Computed values

Q: What does r2SCANh give for Li5SbO5 in C2/m, monoclinic?
A: The volume is 10 Å³/atom.
In the lab, it shows a volume of 9.64 Å³/atom (diffraction).

Q: What does r2SCAN+D4 give for AlSbI5 in P-1, triclinic?
A: The volume is 42 Å³/atom.